Task: estimate the GGA-PBEsol result for calcium molybdate (CaMoO4) (I4_1/a) (using the SrMoO4 cell parameters).
Answer: mean electron effective mass 2.28 electron masses

Task: estimate the GGA-PBEsol result for rock-salt titanium nitride (under uniaxial strain of +2.4% in the [111] direction, other dimensions fixed).
Answer: resistivity times mean free path, ρλ (in the basal plane) 5.926 10⁻¹⁶ Ω m², resistivity times mean free path, ρλ (along c) 6.339 10⁻¹⁶ Ω m², energy relative to the unstrained cell 8.427 meV/atom and uniaxial stress, positive in tension 11.95 GPa

Task: estimate the r²SCAN result for the (10-10) surface of Au3P2 (R-3m).
Answer: surface energy 0.87 J/m²

Q: What does r²SCAN give for Ba3Mg26P6 (P4/mmm)?
A: The density is 2.51 g/cm³, the energy above competing phases is 62 meV/atom, the cohesive energy is 2.45 eV/atom and the states at Fermi level is 0.31 per eV per atom.

Task: estimate the GGA-PBE result for Au3In (Pmmn) (NM calculation).
Answer: bulk modulus 111 GPa

Q: What does r²SCAN give for Ba2NiGa (Cmcm)?
A: The density is 4.42 g/cm³, the cohesive energy is 3.12 eV/atom and the states at Fermi level is 0.793 per eV per atom.

Task: estimate the HSE result for LiAuI4 (Pc).
Answer: calculated band gap 0.95 eV

Task: estimate the r²SCAN result for potassium formate (KHCO2) (Cmcm).
Answer: hole self-trapping energy 1.03 eV and depth of the self-trapped hole's level 2.62 eV

Task: estimate the GGA-PBE result for Th2Se (P6_3/mmc).
Answer: volume 30.8 Å³ per atom

Q: What does GGA-PBEsol give for ZrTa3C4 (Pmmm)?
A: The elastic Debye temperature is 618.4 K.

Q: What does WC give for antifluorite potassium telluride?
A: The volume is 44.6 Å³ per atom.
Measurements on K2Te (Fm-3m) find a volume of 46.50 Å³/atom (diffraction).

Q: What does PBEsol, with the gap widened to HSE06's give for gallium selenide (GaSe) (P-3m1) (carriers: electrons)?
A: The electronic permittivity with the gap widened to HSE06's is 6.6 and the static permittivity with the gap widened to HSE06's is 8.9.

Q: What does r²SCAN give for USiO4 (I41/amd)?
A: The density is 7.17 g/cm³ and the cohesive energy is 6.93 eV/atom.
As measured, it has a density of 7.155 g/cm³ (coffinite (zircon type), 298 K, X-ray diffraction).

Task: estimate the r²SCAN+U result for vanadyl arsenate (VO(AsO4)) (Cc).
Answer: formation energy -1.81 eV per atom

Q: What does r²SCAN give for TaNbSi (P3m1)?
A: The formation energy is -0.05 eV per atom.

Task: estimate the GGA-PBE result for AcTe (Pm-3m).
Answer: largest atomic moment 0.13 μB, magnetisation 0.05 T, size of the spin polarisation at Fermi level 2 % and lead of parallel spins over the best other order 9 meV per magnetic atom

Q: What does GGA-PBEsol give for HgSbTe2 (P-6m2) (remark: doubtful)?
A: The density of states within about 0.2 eV of the Fermi level is 0.675 states/eV per atom and the mean Fermi velocity is 4.822 10⁵ m/s.

Task: estimate the revPBE result for nickeline (nickel arsenide) (biaxially strained by +1% in the (0001) plane).
Answer: volume 15.2 Å³ per atom
Measurements on unstrained NiAs (P63/mmc) find a volume of 14.07 Å³/atom (diffraction).

Q: What does r²SCAN+U give for AgFeF4 (Cmcm)?
A: The density is 4.83 g/cm³ and the energy above competing phases is 11 meV/atom.

Q: What does r²SCAN give for ScInN2 (R-3m)?
A: The hole mass (harmonic mean over directions) is 0.424 m_e, the shear modulus (Hill average) is 115.8 GPa, the Young's modulus (Hill average) is 291.1 GPa, the elastic constant C11 is 395.1 GPa and the elastic constant C12 is 114.5 GPa.

Q: What does r²SCAN give for Sr2GaSn (Amm2) (wavelength: 633, thickness: 10)?
A: The least plasma energy over polarisations is 0.96 eV, the reflectance at 633 nm is 45 %, the plasmonic quality −ε1/ε2 at 633 nm is 0.00, the lightness L* is 72, the redness a* is 0.00 and the yellowness b* is -2.

Q: What does PBEsol with the coupling to phonons give for RaAu2 (P6/mmm)?
A: The Sommerfeld coefficient γ is 2.44 mJ/(mol K²).

Task: estimate the GGA-PBEsol result for Hg2GeSe (P-3m1).
Answer: net magnetic moment 0.00 μB per atom

Q: What does DD-r²SCANH with spin-orbit coupling give for CsAgCl2 (I-4m2)?
A: The excess of the least direct gap over the band gap by DD-r2SCANH is 0.00 eV.